Simulation summary

Compound  Symmetry  System  Method  Remark  Result  expt.
A15 V3Ir  -  -  DFT-PBEsol  -  electron-phonon coupling strength λ 0.328; electronic MFP λe (T = 300 K) 5.615 nm  -
LiSbO3  R-3  -  DFT-r2SCAN  -  static dielectric constant κ 10.1  -
tetragonal Sm2MgSi2  No. 127  -  DFT-PBE  -  volumetric mass density 5.52 g/cm³; decomposition energy ΔEd (compound minus competing phases) -61 meV/atom; N(EF) 0.40 per eV per atom  -
orthorhombic PuSeI  No. 59  -  r2SCAN+rVV10  the magnetic order is undecided  maximum on-site magnetic moment 4.82 Bohr magnetons; magnetization 0.52 T; energetic preference for ferromagnetism over the lowest-lying alternative ordering 0.0 meV per magnetic atom  -
tetragonal Zn2AlSbN4  No. 82  element: Sb  PBEsol, harmonic  -  lowest zone-centre optic phonon wavenumber calculated with PBEsol (negative when imaginary) 155 cm⁻¹; GGA-PBEsol frequency of the top Gamma-point phonon excluding the LO shift 699 cm⁻¹; min ωph(q) over cell-doubling q (PBEsol, < 0 if imaginary) 102 cm⁻¹; PBEsol minimum phonon frequency ω_min (negative if imaginary, otherwise set to 0) 0 cm⁻¹; maximum lattice vibrational frequency at the PBEsol level 770 cm⁻¹; centroid of the PBEsol phonon density of states 397 cm⁻¹  -
CaCd2P2  P-3m1  +2.4% biaxial strain in the (0001) plane, other dimensions held  PBE0@PBE  -  calculated minimum vertical band gap 2.025 eV  unstrained CaCd2P2 (P-3m1): band gap 1.58 eV (powder, photoluminescence)
monoclinic sodium tungstate  No. 13  -  DFT-PBE  -  formation enthalpy -2.06 eV/atom  Na2WO4 (Fd-3m): formation enthalpy -1543.9 kJ/mol
YSF  P63/mmc  -  DFT-r2SCAN  -  magnetic moment per atom 0.00 μB per atom  -
cubic boron arsenide  -  +1% (001) biaxial strain  PBE+D4  -  hole effective mass (harmonic mean over directions) 0.229 mₑ; energy difference ΔE with respect to the unstrained lattice 2.580 meV/atom; mean in-plane stress (negative in compression) 2.986 GPa  -
monoclinic NaFe2O4  No. 10  -  r2SCAN+U  -  magnetic moment per atom 1.00 μB per atom  -
D019 Fe3Ge  P63/mmc  -  DFT-r2SCAN  -  volume per atom 12.3 Å³ per atom  volume 12.21 Å³/atom (diffraction)
triclinic KF·5H2O  No. 1  spin polarization neglected  r2SCAN+rVV10  -  volumetric mass density 1.98 g/cm³; energy of cohesion 3.59 eV/atom  -
tetragonal ZrGa2Al  No. 139  -  phonons alone in PBEsol, at 300 K  -  electron mean free path λ (300 K) 18.8 nm  -
trigonal RbAgHgTe2  No. 156  -  HSEsol  -  calculated band gap 0.00 eV  -
tetragonal sodium gallate  No. 122  -  DFT-r2SCAN  -  volumetric mass density 4.04 g/cm³; decomposition energy ΔEd (compound minus competing phases) 6 meV/atom; energy of cohesion 4.45 eV/atom  NaGaO2 (β-NaFeO2 type, Pna21): density 3.91 g/cm³
tetragonal KLiS  No. 129  gap: G0W0  the Bethe-Salpeter equation (on r2SCAN's bands, from G0W0's gap)  -  calculated optical gap (first bright exciton, based on the G₀W₀ band gap) 4.86 eV  -
tetragonal BaSr3Nb2Mo2O12  No. 81  -  DFT-r2SCAN  -  volume per atom 13.2 Å³ per atom  -
sphalerite (zinc sulfide)  -  +1.5% (001) biaxial strain  DFT-PBEsol  -  volumetric mass density 4.159 g/cm³; ⟨dNN⟩ 2.330 angstrom; shortest S–neighbor distance in the first coordination shell 2.330 angstrom; largest S–ligand distance in the first coordination shell 2.330 angstrom; lattice strain perpendicular to the (001) planes -1.842 %  unstrained ZnS (sphalerite, F-43m): density 4 g/cm³ (298 K)
orthorhombic calcium plumbate  No. 55  -  DFT-HSE06  -  optical dielectric constant 3.94; wavenumber of the lowest optical phonon at the Γ point 77 cm⁻¹; top of the phonon spectrum at Γ with the LO–TO correction applied 601 cm⁻¹  -
trigonal bismuth telluroiodide  No. 156  -  HSE06+D3  -  formation enthalpy -0.37 eV/atom  formation enthalpy -82.58 kJ/mol (298 K, EMF data of Aliev and Babanly 2008)
AcPdBi  F-43m  -  DFT-r2SCAN  -  volumetric mass density 10.00 g/cm³; energy of cohesion 4.34 eV/atom; N(EF) 0.002 per eV per atom  -
CaCr2Se4  P2/m  -  DFT-r2SCAN  the magnetic order is undecided  maximum on-site magnetic moment 2.97 Bohr magnetons; magnetization 0.44 T; energetic preference for ferromagnetism over the lowest-lying alternative ordering 0.0 meV per magnetic atom  -
cubic Li16Sr6AgSi6  No. 225  -  DFT-r2SCAN  -  magnetic moment per atom 0.03 μB per atom  -
rhombohedral NaBa3SbO6  No. 167  -  DFT (LDA)  -  calculated lowest direct bandgap 3.40 eV  -
grumiplucite (Bi2HgS4)  -  -  DFT-HSE06  -  calculated lowest direct bandgap 1.70 eV  band gap 1.41 eV (powder, diffuse reflectance)
monoclinic KCrTi3O8  No. 8  -  DFT-r2SCAN  -  formation enthalpy -3.04 eV/atom  -
HgInPb  P3m1  -  PBEsol with the coupling to phonons  -  linear specific heat coefficient 7.36 mJ/(mol K²)  -
cubic sodium oxide  No. 225  -  DFT-PBE  -  calculated lowest direct bandgap 1.89 eV  -
HfReC2  P63/mmc  -  DFT-PBE  -  magnetic moment per atom 0.00 μB per atom  -
cubic VPtAl  No. 216  -  DFT-PBE  -  magnetic moment per atom 0.00 μB per atom  -
triclinic CsSnTaS5  No. 1  -  r2SCAN+rVV10  -  wavenumber of the lowest optical phonon at the Γ point 36 cm⁻¹; top of the phonon spectrum at Γ with the LO–TO correction applied 450 cm⁻¹  -
monoclinic CsPbO(CO3)  No. 8  -  DFT-r2SCAN  -  formation enthalpy -1.51 eV/atom  -